First-principles data

* Sb2Se2S (Pnma), carriers: electrons: HSE06 hybrid DFT smallest HSE06-calculated vertical energy difference between the electron band and the next band near the CB edge 0.13 eV, minimum vertical separation between the two lowest conduction bands near the CBM (HSE06, up to 5 eV) 0.13 eV
* CdZnTe2 (P-4m2): r2SCAN+rVV10 C11 75.6 GPa, C12 24.9 GPa, C13 39.8 GPa, C33 63.9 GPa, C44 24.4 GPa, C66 11.2 GPa
* Sc2Pd2Ga3Al (Cm): r2SCAN meta-GGA electron occupation of the 3d subshell per scandium atom 1.8, DOS-weighted average of E − EF over occupied Sc 3d states -1.90 eV, electron occupation of the 4d subshell per palladium atom 9.2, DOS-weighted average of E − EF over occupied Pd 4d states -3.85 eV, electron occupation of the 4s subshell per gallium atom 1.1, DOS-weighted average of E − EF over occupied Ga 4s states -6.85 eV
* RuTl3H6 (R-3m), double counting: fixed, bands: r2scan, kelvin: 600: r2SCAN+DMFT at 600 K with a fixed double counting, paramagnetic paramagnetic DMFT band gap 0.0 eV, largest long-lived local moment of the paramagnet along a single axis from dynamical mean-field theory 0.60 μ_B, largest DMFT instantaneous on-site magnetic moment (z component) 1.48 μ_B
* Ba3Ca (C2/m), Sr substituting for Ca, 1 in 8: HISS near-Fermi-level density of states (DOS, window half-width ≈ 0.4 eV) 1.391 states/eV per atom
* Y3CBr5 (P-1): HSE06 hybrid DFT calculated smallest valence-to-conduction band separation at the same k-point 0.94 eV, calculated fundamental gap including spin–orbit effects 0.88 eV
* 2H β-GaSe: HSE12 calculated largest energy gap near the Fermi level 2.187 eV, calculated highest occupied to lowest unoccupied eigenvalue gap 2.187 eV; vs expt.: band gap 2.0 eV
* Ag5Au2 (I4/mmm), (100) biaxial strain, ε = -1%: r2SCAN meta-GGA lattice constant c 28.93 angstrom, theoretical density 12.91 g/cc, average distance from each atom to its closest neighbor 2.854 angstrom, d_min(Au–first shell) 2.854 angstrom, longest Au bond length in the first coordination shell 2.941 angstrom, εzz (z normal to the (100) plane) 0.936 %